tetragonal LaC2: theory against experiment

### Superconducting temperature
| source | value | notes |
|---|---|---|
| r2SCAN | 1.2 K | calculated |
| r²SCAN, by McMillan's formula | 1.5 K | calculated |
| r²SCAN, by Allen and Dynes formula | 1.5 K | calculated |
| experiment | 1.61 K | - |

### Bulk modulus
| source | value | notes |
|---|---|---|
| PBEsol | 102 GPa | calculated |
| PBE+D3(BJ) | 100.9 GPa | calculated |
| PET-OMat-S (machine-learned potential) | 89.96 GPa | calculated |
| r²SCAN+rVV10 | 100 GPa | calculated |
| r2SCAN | 97 GPa | calculated |
| PBE | 91.63 GPa | calculated |
| experiment | 76.3 GPa | tetragonal CaC2-type, 300 K, synchrotron powder XRD in diamond anvil cell |

### Density
| source | value | notes |
|---|---|---|
| r²SCAN+rVV10 | 5.32 g/cm³ | calculated |
| rev-vdW-DF2 | 5.37 g/cm³ | calculated |
| r2SCAN | 5.26 g/cm³ | calculated |
| PBE | 5.275 g/cm³ | calculated |
| PBEsol | 5.476 g/cm³ | calculated |
| experiment | 5.35 g/cm³ | 293 K |
| experiment | 5.3 g/cm³ | C11 type, tetragonal |
| experiment | 5290 kg/m³, or 5.29 g/cm³ | CaC2 type |

### Lattice constant a
| source | value | notes |
|---|---|---|
| vdW-DF-cx | 3.897 Å | calculated |
| LDA | 3.859 Å | calculated |
| AM05 | 3.896 Å | calculated |
| HSE06+D3 | 3.888 Å | calculated |
| optB86b-vdW | 3.916 Å | calculated |
| PBE | 3.95 Å | calculated |
| PBE0 | 3.941 Å | calculated |
| r2SCAN | 3.951 Å | calculated |
| r²SCAN+D4 | 3.939 Å | calculated |
| PBEsol | 3.891 Å | calculated |
| r²SCANh | 3.953 Å | calculated |
| HSEsol | 3.903 Å | calculated |
| r²SCAN+D3 | 3.935 Å | calculated |
| HSE06 | 3.935 Å | calculated |
| experiment | 3.94 Å | body-centred tetragonal |
| experiment | 3.934 Å | diffraction |
| experiment | 3.935 Å | powder diffraction |

### Band gap
| source | value | notes |
|---|---|---|
| LDA | 0.00 eV | calculated |
| PBEsol | 0.00 eV | calculated |
| r²SCAN+D3(BJ) | 0.00 eV | calculated |
| AM05+SOC | 0.00 eV | calculated |
| PBE+D3 | 0.00 eV | calculated |
| r2SCAN | 0.00 eV | calculated |
| optB88-vdW | 0.00 eV | calculated |
| HISS | 0.00 eV | calculated |
| r²SCAN+rVV10 | 0.00 eV | calculated |
| HSE06 | 0.00 eV | calculated |
| r²SCAN-L | 0.00 eV | calculated |
| PBE | 0.00 eV | calculated |
| PBE+D3(BJ) | 0.00 eV | calculated |
| RPBE | 0.00 eV | calculated |
| experiment | 0 eV | a metal, no gap |

### Lattice constant c
| source | value | notes |
|---|---|---|
| B3LYP | 6.589 Å | calculated |
| vdW-DF-cx | 6.547 Å | calculated |
| LDA | 6.495 Å | calculated |
| r2SCAN | 6.572 Å | calculated |
| HSEsol | 6.52 Å | calculated |
| MS2 | 6.549 Å | calculated |
| PBE0 | 6.545 Å | calculated |
| PBE | 6.574 Å | calculated |
| HSE06 | 6.547 Å | calculated |
| revPBE | 6.599 Å | calculated |
| revPBE+D3 | 6.535 Å | calculated |
| AM05 | 6.531 Å | calculated |
| RPBE | 6.608 Å | calculated |
| r²SCAN0 | 6.553 Å | calculated |
| experiment | 6.56 Å | CaC2 type, tetragonal |
| experiment | 6.575 Å | powder diffraction |
| experiment | 6.585 Å | body-centred tetragonal |
| experiment | 6.55 Å | C11, CaC2 type |

### Entropy at 300 K
| source | value | notes |
|---|---|---|
| PBEsol | 71.34 J/(K mol LaC2) | calculated |
| experiment | 17 cal/(mol K) | standard entropy, 298 K |
| experiment | 73 J/(mol K) | standard entropy, tetragonal |

### Volume
| source | value | notes |
|---|---|---|
| r²SCAN+D4 | 16.94 Å³/atom | calculated |
| MACE-MPA-0 (a learned potential that was trained on PBE), at its own relaxed structure and not DFT's | 17.16 Å³/atom | calculated |
| HSE06 | 16.95 Å³/atom | calculated |
| PBE | 17.09 Å³/atom | calculated |
| r2SCAN | 17.13 Å³/atom | calculated |
| vdW-DF-cx | 16.57 Å³/atom | calculated |
| PW91 | 17.08 Å³/atom | calculated |
| PET-OMAD-S (machine-learned potential) | 16.57 Å³/atom | calculated |
| LDA | 16.12 Å³/atom | calculated |
| PBE0 | 16.95 Å³/atom | calculated |
| PET-MAD-S 1.6 (machine-learned potential) | 17.22 Å³/atom | calculated |
| vdW-DF3-opt2 | 16.73 Å³/atom | calculated |
| r²SCAN+SOC | 17.13 Å³/atom | calculated |
| PBEsol | 16.47 Å³/atom | calculated |
| experiment | 16.95 Å³/atom | diffraction |

### Formation energy
| source | value | notes |
|---|---|---|
| HSE06 | -0.216 eV/atom | calculated |
| rev-vdW-DF2 | -0.242 eV/atom | calculated |
| MACE-MPA-0 (machine-learned potential) | -0.265 eV/atom | calculated |
| PBEsol | -0.142 eV/atom | calculated |
| SevenNet-0 (machine-learned potential) | -0.257 eV/atom | calculated |
| rVV10 | -0.249 eV/atom | calculated |
| RPBE | -0.165 eV/atom | calculated |
| revPBE | -0.162 eV/atom | calculated |
| PBE0 | -0.223 eV/atom | calculated |
| revTPSS | -0.282 eV/atom | calculated |
| PET-OMat (a learned potential that was trained on PBE), at its own relaxed structure and not DFT's | -0.173 eV/atom | calculated |
| PBE | -0.247 eV/atom | calculated |
| LDA | -0.037 eV/atom | calculated |
| r2SCAN | -0.322 eV/atom | calculated |
| experiment | -17 kcal/mol, or -0.246 eV/atom | formation enthalpy, 298 K |